r2SCAN+SOC run on MnYCsSe3 in Cmcm, No. 63 finished: magnetocrystalline anisotropy K = 0.13 MJ/m³, MAE = 0.14 meV per magnetic atom
DFT (PBEsol) run on Ag5Ge in C2/m (remark: without LO-TO splitting) finished: highest phonon wavenumber at q = 0 (without LO–TO splitting) = 168 cm⁻¹
r2SCAN meta-GGA run on Sn4Au2Pt in C2/m, No. 12 finished: reflection dip wavelength λ_dip = 580 nm, reflectance at the dip minimum = 64 %
r2SCAN+rVV10 run on YCdAsSe in C2/m finished: ρ_calc = 5.59 g/cc, energy relative to competing phases = 51 meV per atom, cohesion energy = 4.09 eV/atom
r2SCAN+rVV10 run on C15 Bi2K finished: DOS(E_F) = 0.38 per eV per atom
r2SCAN meta-GGA run on Sn2Rh7Sr3 in R-3m, No. 166 finished: average Bader volume of Sr = 17.6 Å³, average Bader volume of Rh = 21.0 Å³, average Bader volume of Sn = 17.6 Å³
r2SCAN+rVV10 run on Hf8BeTe4 in I-42m, No. 121 finished: average volume per atom = 23.6 A^3/atom
MACE-MPA-0+D3(BJ) (machine-learned potential) run on cinnabar-type mercuric selenide finished: average volume per atom = 26.3 A^3/atom [observed: HgSe (F-43m): volume 28.15 Å³/atom (diffraction)]
r2SCAN meta-GGA run on FeCuGe4 in I4/mcm finished: Bader partial charge averaged over Fe sites = -0.04 e, Bader partial charge averaged over Cu sites = 0.05 e, Bader partial charge averaged over Ge sites = 0.00 e
r2SCAN meta-GGA run on Bi2Cu4CoNi5 in Cm, No. 8 (remark: doubtful: it relaxed to a cell whose proportions differ from the given one's by over 8%) finished: formation energy from the elements = 0.20 eV/atom
r2SCAN+rVV10 run on CeLa3Tl4Se8 in R-3m, No. 166 finished: energy above the hull (EAH) = 0.0 meV per atom, cohesion energy = 4.63 eV/atom, ρ_calc = 6.61 g/cc, spin-orbit-corrected formation energy per atom = -1.590 eV/atom
r2SCAN meta-GGA run on La3Ge4Si2 in C2/m finished: principal component of the electric field gradient at the silicon site = -3.35 ×10²¹ V/m², asymmetry parameter of the electric field gradient at Si = 0.31
r2SCAN meta-GGA run on TiSi3C4 in Pmm2, +1% biaxial strain in the (001) plane finished: lowest zone-center optical phonon frequency (negative if imaginary) = 209.8 cm⁻¹, ε_∞ (isotropic average) = 9.206, orientationally averaged refractive index in the long-wavelength limit = 3.034
an estimate of Ce³⁺'s light (PBEsol ΔSCF and a learned potential's force constants, scaled to measurement) run on Gd3Al4Si2O4N7 in P4bm finished: estimated photon energy of 5d → 4f emission from trivalent cerium = 2.26 eV
r2SCAN+U run on MoLa2O5 in P4/m, No. 83 finished: average volume per atom = 15.3 A^3/atom
r2SCAN+rVV10 run on NiGeSe3 in C2/m, No. 12 finished: Bader partial charge averaged over Ni sites = 0.41 e, Bader partial charge averaged over Ge sites = 0.97 e, Bader partial charge averaged over Se sites = -0.46 e